- C7H7NO3S (P-1, Z = 2, 120 K, diffraction): unit cell volume (experimental) 383.8 Å³, or 10.10 Å³ per atom
- Eu(FeAs)2 (I4/mmm, 10 atoms per cell, 295 K, powder X-ray diffraction): unit cell volume (experimental) 185.6 Å³, or 18.56 Å³ per atom
- C5H5N (P21, 44 atoms per cell, 200 K, diffraction): unit cell volume (experimental) 427 Å³, or 9.71 Å³ per atom
- Al (Fm-3m, 4 atoms per cell, 99.5% purity): unit cell volume (experimental) 66.41 Å³, or 16.60 Å³ per atom
- LuAl2 (Fd-3m, Z = 8, powder XRD): unit cell volume (experimental) 464.1 Å³, or 19.34 Å³ per atom
- LuAg2 (MoSi2 type, I4/mmm, Z = 2): unit cell volume (experimental) 119.9 Å³, or 19.99 Å³ per atom
- CeCuSn (CaIn2 type, P63/mmc, 6 atoms per cell): unit cell volume (experimental) 142.9 Å³, or 23.82 Å³ per atom
- Al2O3 (sapphire, R-3c, hexagonal axes, Z = 6, 293 K): unit cell volume (experimental) 255.3 Å³, or 8.51 Å³ per atom